## TlVI<sub>3</sub> (#15)
r²SCAN+U+rVV10 results
energy above hull: 36 meV/atom
density: 5.96 g/cm³
formation energy with spin-orbit coupling: -0.672 eV/atom

## ZnInAlSe4 (I-4)
hybrid DFT (HSE06) results
electronic permittivity: 6.08
refractive index: 2.47
birefringence: 0.031
reflectance below the gap: 0.179
electronic polarisability: 26.5 Å³ per formula unit

## Ti<sub>2</sub>S<sub>3</sub> (#12)
DFT (r2SCAN) results
formation energy: -1.6 eV per atom

## B1 MgTe, +0.5% [001] uniaxial strain
DFT (r2SCAN) results
calculated smallest direct gap: 2.786 eV
expt.: unstrained MgTe (F-43m): band gap = 3.67 eV (2 K)

## ScSbS3 (P21/m)
AMSET without the carriers' screening of phonons (r²SCAN's bands fitted to HSE06's, with spin-orbit coupling) results
share of polar phonons in the pure crystal's scattering of holes at 900 K: 96 %
ratio of the best axis's peak power factor with holes at 900 K by AMSET to the worst axis's at that doping: 141.7
peak power factor with holes at 900 K by AMSET along the best axis: 9.9 μW/(cm K²)
conductivity with 10¹⁹ holes per cm³ at 900 K by AMSET: 8 S/cm
mobility with 10¹⁹ holes per cm³ at 900 K by AMSET: 5 cm²/(V s)

## HfSnS<sub>4</sub> (#11), 2D slab, 2-layer slab
HSE06+D3 results
cleavage energy: 0.2 J/m²

## WV<sub>3</sub>C<sub>4</sub> (#38), lattice parameters set to WSi<sub>3</sub>C<sub>4</sub> values
DFT-PBEsol results
lowest optical phonon at the zone centre (negative if imaginary): 90.46 cm⁻¹

## Tm<sub>4</sub>O<sub>4</sub>(BO<sub>3</sub>)Cl (#14), N-on-O substitution, 4e Wyckoff site, (x, y, z) = (0.27, 0.11, 0.96)
DD-RSH-CAM results
remark: 4f levels left out
transition level below conduction band (+3/+2): 7.81 eV
transition level above valence band (+2/+1): 2.23 eV
transition level below conduction band (+2/+1): 5.85 eV
transition level above valence band (+1/0): 2.53 eV
transition level below conduction band (+1/0): 5.55 eV

## ZrPdSn (F-43m)
hybrid DFT (HSE06) results
calculated band gap: 0.7 eV

## V<sub>3</sub>Te<sub>4</sub> (#12), Te diffusion via vacancies, path: the easiest
r²SCAN on a learned potential's paths results
migration barrier: 1.22 eV

## Hf<sub>2</sub>Ti<sub>4</sub>Sn<sub>3</sub>C<sub>3</sub> (#15)
DFT (r2SCAN) results
states at the Fermi level per eV per atom of its element (Hf 5d): 0.45
states at the Fermi level per eV per atom of its element (Ti 3d): 0.77
states at the Fermi level per eV per atom of its element (Sn 5s): 0.022
states at the Fermi level per eV per atom of its element (Sn 5p): 0.21
states at the Fermi level per eV per atom of its element (C 2p): 0.051

## Ni<sub>9</sub>PdAl<sub>2</sub> (#123)
r²SCAN + SOC results
orbital moments (spins along a, Pd): 0.034 μB

## MgAlON (#29), CB electrons
r²SCAN + SOC results
Seebeck coefficient at 300 K (doping 1e+18 per cm³): -352 μV/K
Seebeck coefficient at 300 K (doping 1e+19 per cm³): -168 μV/K
Seebeck coefficient at 300 K (doping 1e+20 per cm³): -48 μV/K

## Zr<sub>6</sub>NiSb<sub>2</sub> (#189)
DFT (r2SCAN) results
states at Fermi level with spin-orbit coupling: 0.73 per eV per atom

## Pnnm InS(010) on Pmn21 Cu2MgSiSe4(010)
r²SCAN+rVV10 results
work of separation: 0.424 J/m²
shortest distance across: 2.27 Å
interface dipole: 0.349 eV

## La<sub>5</sub>YMg<sub>4</sub> (#123)
DFT (r2SCAN) results
site moments (Y): 0.29 μB

## Sc<sub>11</sub>Nb<sub>3</sub>O<sub>24</sub> (#1), N-on-O substitution, Wyckoff position 1a (0.44, 0.84, 0.76)
r²SCAN with HSE06 band edges results
unpaired electrons (charge +3): 0.00
unpaired electrons (charge +2): 1
unpaired electrons (charge +1): 0.00
unpaired electrons (charge -1): 0.00

## Sc<sub>3</sub>NbN<sub>4</sub> (#221)
DFT-PBEsol results
net magnetic moment: 0.0 μB per atom

## ZrPd<sub>6</sub>Sb (#123)
DFT (r2SCAN) results
formation energy: -0.6 eV per atom

## (100) KLi<sub>2</sub>BO<sub>3</sub> surface (#62), K termination above O, from the bulk band edges
hybrid DFT (HSE06) results
surface electron affinity: -0.6 eV

## MoS<sub>2</sub>(0001) (P6<sub>3</sub>/mmc) grown on PtP<sub>2</sub>(110) (Pa-3)
r²SCAN+rVV10 results
work of separation: 0.33 J/m²
shortest distance across: 2.25 Å
interface dipole: -0.10 eV

## PdGa<sub>4</sub>Al (#140)
HSE12 results
remark: doubtful
density of states within about 0.4 eV of the Fermi level: 0.190 states/eV per atom

## Ti<sub>3</sub>Cu<sub>2</sub> (#139), pressurized to 4 GPa
SOGGA11 results
density of states within about 0.2 eV of the Fermi level: 1.187 states/eV per atom

## Na<sub>3</sub>Fe<sub>2</sub>SbO<sub>6</sub> (#12)
r²SCAN+U results
elastic constant (C11): 216 GPa
elastic constant (C12): 80.1 GPa
elastic constant (C13): 47.0 GPa
elastic constant (C22): 251 GPa
elastic constant (C23): 43.2 GPa
elastic constant (C33): 174 GPa